First-principles data

PuSi₃ in P4/mmm
functional: PBEsol
theoretical band gap E_g: 0.00 eV

Fe₂C in Pbcm, (010) surface, thickness t = 7.3 Å
functional: GAM
theoretical band gap E_g: 0.00 eV

AgPd₂O₃ in P3̄m1
functional: HSE06
theoretical band gap E_g: 1.06 eV

YSc₂Al₆ in P6/mmm, (101̄0) surface, thickness t = 20.1 Å
functional: HSE12s
theoretical band gap E_g: 0.00 eV

BAs in P6₃/mmc
functional: HSE06
theoretical band gap E_g: 0.00 eV
measured: BAs (zincblende, F-43m): band gap = 1.83 eV (single crystal, UV-Vis transmission)

InTi₄N₃ in R3̄m
functional: r2SCAN
theoretical band gap E_g: 0.00 eV

LiTlNpF₆ in P3̄1c
functional: HSE06
theoretical band gap E_g: 4.17 eV

Bi2MgRuO6 in P21/c
functional: r2SCAN
theoretical band gap E_g: 0.83 eV

RbAlF₄ in P4/mbm
functional: DD-RSH-CAM with spin-orbit coupling
theoretical band gap E_g: 14.10 eV

MgHfAsP in P2/m
functional: r²SCAN+SOC
theoretical band gap E_g: 0.00 eV

Ba₃Pd₃Zn₃CdSi₂ in Cm
functional: rev-vdW-DF2
theoretical band gap E_g: 0.00 eV

Ca4LaB3O10 in Cm, at 5 GPa
functional: HSE06
theoretical band gap E_g: 6.31 eV